Calculated properties

According to DFT-r2SCAN, tetragonal IrPd2Zn4 (I4/mmm) has an E_hull of 26 meV per atom, an E_coh per atom of 3.47 eV atom⁻¹, a Fermi-level density of states of 0.26 per eV per atom, a bare electronic specific heat coefficient γ of 4.27 mJ/(mol K²), a ρ of 10.43 g/cm³ and a SOC-corrected formation energy of -0.437 eV atom⁻¹. At the PBEsol+DMFT level, tetragonal YTi2Co3 (P4/mmm) (on the lattice of YHf2Co3) shows a γ of 32.808 mJ/(mol K²). At the DFT-r2SCAN level, tetragonal La2Ni3PtGa4 (P-4m2) shows an E_hull of 32 meV per atom, an E_coh per atom of 4.57 eV atom⁻¹, a Fermi-level density of states of 0.67 per eV per atom, a bare electronic specific heat coefficient γ of 15.8 mJ/(mol K²), a ρ of 8.63 g/cm³ and a SOC-corrected formation energy of -0.683 eV atom⁻¹. At the DFT-r2SCAN level, Ba2Pd12Si7 (P-6) shows an E_hull of 69 meV per atom, an E_coh per atom of 4.75 eV atom⁻¹, a Fermi-level density of states of 0.41 per eV per atom, a bare electronic specific heat coefficient γ of 20.4 mJ/(mol K²) and a ρ of 8.30 g/cm³. At the PBEsol+DMFT level, rhombohedral Pt3NiTe8 (R-3m) (on the lattice of Pt3NiSe8) shows a γ of 15.18 mJ/(mol K²). According to r2SCAN+rVV10, amorphous Si65B27Al8 oxide (remark: a learned potential made the glass; the cells have voids) has a phonon contribution to the entropy at 300 K of 1.68 k_B per atom and a ZPVE of 110 meV per atom. At the DFT-r2SCAN level, Ca2AuIn3 (Pmm2) shows an E_hull of 44 meV per atom, an E_coh per atom of 3.10 eV atom⁻¹, a Fermi-level density of states of 0.31 per eV per atom, a bare electronic specific heat coefficient γ of 4.44 mJ/(mol K²), a ρ of 6.74 g/cm³ and a SOC-corrected formation energy of -0.644 eV atom⁻¹. At the DFT-r2SCAN level, tetragonal Ni7GeSb2 (I4/mmm) shows an E_hull of 78 meV per atom, an E_coh per atom of 4.28 eV atom⁻¹, a Fermi-level density of states of 0.29 per eV per atom, a bare electronic specific heat coefficient γ of 6.9 mJ/(mol K²), a ρ of 8.82 g/cm³ and a SOC-corrected formation energy of -0.120 eV atom⁻¹. At the PBEsol+DMFT level, tetragonal CoGa2 (P4/mmm) shows a γ of 4.713 mJ/(mol K²). At the DFT-r2SCAN level, hexagonal ZnMoN2 (P6_3/mmc) shows a CV at 50 K of 9.2 J/(mol K), a CV at 100 K of 28.4 J/(mol K), a CV at 200 K of 57.2 J/(mol K), a CV at 298 K of 74.0 J/(mol K), a CV at 600 K of 92.0 J/(mol K) and a CV at 1000 K of 96.8 J/(mol K). When W (Im-3m) is measured, the Sommerfeld coefficient is 1.01 mJ/(mol K²) (from 0.35 to 25 K, from the heat capacity), the electron–phonon coupling constant is 0.28 (by McMillan's formula) and the superconducting temperature is 0.015 K (bulk). According to Eliashberg theory (on r2SCAN's linear response, with PBEsol's spin-orbit correction), body-centered cubic W has a Sommerfeld coefficient γ (r2SCAN, SOC-corrected where applicable) of 0.89 mJ/(mol K²), an anisotropic Eliashberg Tc (r2SCAN, with any spin-orbit correction) of 0.0 K, a λe-ph of 0.21, an isotropic Eliashberg Tc of 0.0 K, a product λ⟨ω²⟩ of EPC constant and mean square phonon frequency in r2SCAN, with any SOC correction of 86 meV² and a logarithmic moment ω_log of the Eliashberg spectral function at the r2SCAN level, after any spin-orbit correction of 19.2 meV. According to DFT-r2SCAN, Sc2Fe3Ge4 (Fmmm) has an E_hull of 101 meV per atom, an E_coh per atom of 4.52 eV atom⁻¹, a Fermi-level density of states of 0.42 per eV per atom, a bare electronic specific heat coefficient γ of 8.82 mJ/(mol K²) and a ρ of 6.52 g/cm³. At the DFT-r2SCAN level, monoclinic Sr3CaCu (P2_1/m) shows an E_hull of 62 meV per atom, an E_coh per atom of 2.25 eV atom⁻¹, a Fermi-level density of states of 0.71 per eV per atom, a bare electronic specific heat coefficient γ of 8.35 mJ/(mol K²) and a ρ of 2.80 g/cm³. At the DFT-r2SCAN level, trigonal LiYb3Cd2 (P-3m1) shows an E_hull of 6 meV per atom, an E_coh per atom of 1.90 eV atom⁻¹, a Fermi-level density of states of 1.09 per eV per atom, a bare electronic specific heat coefficient γ of 15.42 mJ/(mol K²), a ρ of 7.83 g/cm³ and a SOC-corrected formation energy of -0.277 eV atom⁻¹. According to DFT-r2SCAN, SrIn (Fdd2) has an E_hull of 0.0 meV per atom, an E_coh per atom of 2.66 eV atom⁻¹, a Fermi-level density of states of 0.16 per eV per atom, a bare electronic specific heat coefficient γ of 0.78 mJ/(mol K²) and a ρ of 4.89 g/cm³. At the r2SCAN+rVV10 level, Nb2PdSe2S4 (C2/m) shows an E_hull of 15 meV per atom, an E_coh per atom of 4.88 eV atom⁻¹, a Fermi-level density of states of 0.16 per eV per atom, a bare electronic specific heat coefficient γ of 3.33 mJ/(mol K²) and a ρ of 5.26 g/cm³. At the DFT-r2SCAN level, monoclinic La6Rh3P (P2_1/m) shows an E_hull of 62 meV per atom, an E_coh per atom of 5.17 eV atom⁻¹, a Fermi-level density of states of 0.57 per eV per atom, a bare electronic specific heat coefficient γ of 13.5 mJ/(mol K²) and a ρ of 6.75 g/cm³. At the DFT-r2SCAN level, monoclinic Mg6AgAu3 (P2_1/m) shows an E_hull of 44 meV per atom, an E_coh per atom of 2.78 eV atom⁻¹, a Fermi-level density of states of 0.29 per eV per atom, a bare electronic specific heat coefficient γ of 6.7 mJ/(mol K²), a ρ of 7.67 g/cm³ and a SOC-corrected formation energy of -0.445 eV atom⁻¹. At the DFT-r2SCAN level, tetragonal Sr2Au3Ga4Al (P-4m2) shows an E_hull of 29 meV per atom, an E_coh per atom of 3.49 eV atom⁻¹, a Fermi-level density of states of 0.39 per eV per atom, a bare electronic specific heat coefficient γ of 9.1 mJ/(mol K²), a ρ of 8.43 g/cm³ and a SOC-corrected formation energy of -0.624 eV atom⁻¹. According to PBEsol+DMFT, Ba2Ni3P3 (Immm) has a γ of 11.856 mJ/(mol K²). At the DFT-r2SCAN level, orthorhombic Ca2Pt5Au5 (Pmmm) shows an E_hull of 25 meV per atom, an E_coh per atom of 4.65 eV atom⁻¹, a Fermi-level density of states of 0.38 per eV per atom, a bare electronic specific heat coefficient γ of 10.8 mJ/(mol K²), a ρ of 14.61 g/cm³ and a SOC-corrected formation energy of -0.506 eV atom⁻¹. Experimentally, Ag3AsO4 (P-43n) has a heat capacity of 173.86 J/(mol K) (298.15 K). According to DFT-r2SCAN, monoclinic Ag3AsO4 (C2/c) has a CV at 50 K of 60.8 J/(mol K), a CV at 100 K of 100.0 J/(mol K), a CV at 200 K of 141.6 J/(mol K), a CV at 298 K of 163.2 J/(mol K), a CV at 600 K of 187.2 J/(mol K) and a CV at 1000 K of 195.2 J/(mol K). At the DFT-r2SCAN level, monoclinic CaNi9Si3 (C2/m) shows an E_hull of 73 meV per atom, an E_coh per atom of 4.83 eV atom⁻¹, a Fermi-level density of states of 0.53 per eV per atom, a bare electronic specific heat coefficient γ of 16.4 mJ/(mol K²) and a ρ of 7.08 g/cm³. At the DFT-r2SCAN level, HfTiFe4 (P-3m1) shows an E_hull of 15 meV per atom, an E_coh per atom of 5.18 eV atom⁻¹, a Fermi-level density of states of 0.50 per eV per atom, a bare electronic specific heat coefficient γ of 7.08 mJ/(mol K²), a ρ of 8.94 g/cm³ and a SOC-corrected formation energy of -0.227 eV atom⁻¹.